Computed values

| formula | space group | system | method | result | measured |
|---|---|---|---|---|---|
| zinc-blende SiGe | - | substitutional tin impurity at the germanium site complexed with a silicon monovacancy, alloy in an ordered configuration | HSE | net spin magnetic moment m_s at defect charge +1 1 Bohr magnetons; net spin magnetic moment m_s at defect charge -1 1 Bohr magnetons; net spin magnetic moment m_s at defect charge -2 0 Bohr magnetons | - |
| Ag₂AsOF₅ | Imm2 | substitutional selenium impurity at the oxygen site, substitution level 1/4 | HISS | calculated largest gap near E_F 3.065 eV; calculated highest occupied to lowest unoccupied eigenvalue gap 3.065 eV | - |
| Sc₄Ru₂Sn₅ | P2/m | - | r²SCAN | reflectivity at 450 nm 54 %; reflectivity at 550 nm 55 %; reflectivity at 633 nm 58 %; reflectivity at 650 nm 58 % | - |
| molybdenum tribromide | P6₃/mcm | - | r2SCAN+U+rVV10 | band gap pressure coefficient -107 meV/GPa; calculated volume deformation potential of the band gap a_V 1.41 eV; calculated change in the smallest direct energy gap per unit volumetric strain 1.30 eV; fractional change in magnetic moment per fractional change in volume 0.10; bulk modulus B 13.2 GPa | - |
| zinc-blende boron phosphide | - | using the r²SCAN-relaxed structure | HISS | calculated E_g^dir 4.84 eV | BP (F-43m): smallest direct gap = 4.25 eV (film, photo- and electroreflectance) |
| Ca₃CdO₄ | Pm3̄m | - | the study of doping limits (r2SCAN, against HSE06's band edges) | p-type doping limit above the VBM -0.22 eV; n-type pinning energy below the CBM -0.25 eV | - |
| HfZrRh₂As₂ | P4̄m2 | - | HSE | softest optical mode frequency at q = 0 (negative if unstable) 131.7 1/cm | - |
| SrCaCu₂F₈ | I422 | - | SevenNet-0 (machine-learned potential) | elastic modulus C44 25.92 GPa; ν_VRH 0.324; longitudinal sound velocity v_l (polycrystalline) 5.103 km/s; shear sound speed (polycrystalline) 2.605 km/s; Debye temperature Θ_D from the average sound velocity 361.7 K | - |